First-principles data

With r2SCAN, we obtain for Zn2SeS (P-4m2) (at 600 K) a lattice thermal conductivity along the a axis of 8.6 W/mK, a lattice thermal conductivity along the b axis of 8.6 W/mK and a κ<sub>lat</sub> (c axis) of 7.6 W/mK.
Calculations on Mg<sub>2</sub>FeRuO<sub>6</sub> (No. 146) (at 300 K) with r2SCAN+U yield a phononic part of the thermal conductivity of 11 W/mK, a monoisotopic lattice thermal conductivity of 11 W/mK, a κ<sub>lat</sub> (grain size 100 nm) of 6.7 W/mK, a phonon thermal diffusivity of 3.8 mm²/s, a C<sub>V</sub> per unit volume of 3.01 MJ/(m³ K) and a mode-heat-capacity-weighted average anharmonic linewidth as a percentage of frequency of 1.3.
Calculations on LiGaSe2 (Pna21) (at 600 K) with r2SCAN yield a lattice thermal conductivity along the a axis of 3.3 W/mK, a lattice thermal conductivity along the b axis of 3.1 W/mK and a κ<sub>lat</sub> (c axis) of 3.7 W/mK.
With r2SCAN, we obtain for Cu<sub>2</sub>InAlSe<sub>2</sub>S<sub>2</sub> (No. 1) (at 300 K) a phononic part of the thermal conductivity of 5.0 W/mK, a monoisotopic lattice thermal conductivity of 5.1 W/mK, a κ<sub>lat</sub> (grain size 100 nm) of 2.1 W/mK, a phonon thermal diffusivity of 2.8 mm²/s, a C<sub>V</sub> per unit volume of 1.78 MJ/(m³ K) and a mode-heat-capacity-weighted average anharmonic linewidth as a percentage of frequency of 2.8.
Calculations on Mn<sub>3</sub>OF<sub>5</sub> (No. 12) (at 300 K) with r2SCAN+U yield a lattice thermal conductivity along the a axis of 5.3 W/mK, a lattice thermal conductivity along the b axis of 4.5 W/mK and a κ<sub>lat</sub> (c axis) of 4.4 W/mK.
With r2SCAN, we obtain for RuAl<sub>2</sub> (No. 139) (at 300 K) a phononic part of the thermal conductivity of 23 W/mK, a monoisotopic lattice thermal conductivity of 24 W/mK, a κ<sub>lat</sub> (grain size 100 nm) of 16 W/mK, a phonon thermal diffusivity of 8.9 mm²/s, a C<sub>V</sub> per unit volume of 2.59 MJ/(m³ K) and a mode-heat-capacity-weighted average anharmonic linewidth as a percentage of frequency of 0.66. In the lab, RuAl2 (Fddd) shows a thermal conductivity of 13 W/(m K) (polycrystal, 89% dense, 295 K, total conductivity of a poor electrical conductor).
Calculations on ZnSnSbP (No. 9) (at 600 K) with r2SCAN+rVV10 yield a lattice thermal conductivity along the a axis of 5.9 W/mK, a lattice thermal conductivity along the b axis of 5.8 W/mK and a κ<sub>lat</sub> (c axis) of 6.0 W/mK.
With r2SCAN+U, we obtain for CaMnRuO<sub>6</sub> (No. 149) (at 600 K) (remark: metallic, and in good metals electrons carry most of the heat; the lattice part leaves out scattering by electrons, so may be too high) a lattice thermal conductivity along the a axis of 3.3 W/mK, a lattice thermal conductivity along the b axis of 3.3 W/mK and a κ<sub>lat</sub> (c axis) of 1.7 W/mK.